Calculated properties

According to PBEsol+DMFT at 600 K, paramagnetic, Ruddlesden-Popper Sr2MoO4 has a mass enhancement by DMFT of 2.22, an electronic heat capacity coefficient γ by DMFT, per formula unit of 15.2 mJ/(mol K²), an instantaneous local moment by DMFT of 1.896 μB, a lasting local moment by DMFT of 0.99 μB and a paramagnet's gap by DMFT of 0.0 eV. In the lab, it shows a Sommerfeld coefficient of 11.97 mJ/(mol K²) (below 10 K, by heat-pulse calorimetry, on a polycrystal) and a band gap of 0 eV (a metal, no gap).